MACE-MPA-0 (machine-learned potential) predicts that TaAlN2 (P3m1) has a Hill-averaged shear modulus GH of 69.96 GPa, a VRH-averaged elastic modulus E of 190.2 GPa, an elastic tensor component C11 of 339.6 GPa, an elastic tensor component C12 of 195.6 GPa, an elastic tensor component C13 of 164.2 GPa and an elastic tensor component C33 of 308.9 GPa.
PW91 predicts that MoRu₂ (I4/mmm) has a density of states N(E) averaged over approximately EF ± 0.2 eV of 1.287 states/eV per atom and a ⟨vF⟩ of 4.300 10⁵ m/s.
LDA gives SnCd₄STe₄ (R3m) a volume of 26 Å³ per atom.
PBEsol gives YTaS₄ (P2/c) (remark: doubtful) an orientationally averaged electronic relative permittivity εr,∞ of 10.70 and an orientationally averaged refractive index in the long-wavelength limit of 3.271.
HSE06 predicts that Cs₂CrSiN₄ (F4̄3m) has a computed band gap Eg of 1.6 eV.
HSE06 predicts that KAgZnS₂ (Cmme) has a computed band gap Eg of 2.7 eV.
rev-vdW-DF2 gives a two-dimensional (2D) nanosheet of rhombohedral GeSe (R3m) (2-layer) a cleavage energy of 0.7 J m-2.
PBE gives MnP2O6 (C2) a largest local moment of 4.00 μ_B, a volume magnetization μ0M of 0.00 T and an energy advantage of parallel spin alignment over the best alternative arrangement of -3 meV per magnetic atom.
r²SCAN gives Ti₃Mo₂ (I4/mmm) a magnetization M of 0.1 μB per atom.
HSE06 predicts that LiRhS₂ (P3̄m1) has a computed direct band gap of 2.20 eV.
PBEsol predicts that YCoAlSi (Cmcm) has a formation energy per atom of -0.7 eV atom⁻¹.
r2SCAN+rVV10 predicts that Rb₂AgAuBr₆ (C2/m) has an electron effective mass m* of 0.35 mₑ.
r²SCAN gives α-Ca ((111) biaxial strain, ε∥ = +2%, ε⊥ = 0) a bulk resistivity at room temperature of 5 μΩ-cm. Measurements on unstrained Ca (Fm-3m) find a resistivity of 3.42 μΩ cm (298 K).
r2SCAN+rVV10, from the optical spectrum predicts that HgTaS₂ (R3̄m) has a plasma frequency of the Drude term of 3.99 eV.
r2SCAN+rVV10 predicts that Li₂Mg₄Hf₉N₁₄ (R3̄m) has a formation energy per atom of -1.8 eV atom⁻¹.
r2SCAN+D3 gives α-SbBr₃ an electron effective mass m* of 0.80 mₑ.
r2SCAN+rVV10 gives Cd₃B₂O₄F₄ (C2) a magnetization M of 0.0 μB per atom.
r²SCAN predicts that RhAl₃ (Pm3̄m) (remark: doubtful) has a ⟨vF⟩ of 6.079 10⁵ m/s.
PBE predicts that Nb₄N₅ (I4/m) has a crystallographic density Dx of 7.19 g/cm^3, an energy above the convex hull of competing phases of 27 meV/atom, a cohesive energy per atom of 7.09 eV atom⁻¹ and a DOS at EF of 0.21 per eV per atom.
r²SCAN predicts that TaNb2 (Fd-3m) has a bulk elastic modulus of 190 GPa.
r2SCAN+rVV10 predicts that La₂O₂Cl (P4/nmm) has a crystallographic density Dx of 5.17 g/cm^3, an energy above the convex hull of competing phases of 25 meV/atom, a cohesive energy per atom of 6.47 eV atom⁻¹ and a DOS at EF of 0.23 per eV per atom.
PBEsol gives Li₂WO₄ (P1̄) a volume of 11 Å³ per atom. In experiments on Li2WO4 (C2/c), the volume is 10.36 Å³/atom (diffraction).
r2SCAN+rVV10 predicts that RbFe₂P₂ (I4/mmm) (without spin polarization) has a volume of 19 Å³ per atom.
PBE0@PBE predicts that Al₂GaP₂As (P3m1) (under biaxial strain of -1.5% in the (101̄0) plane) has a computed band gap Eg of 2.4 eV.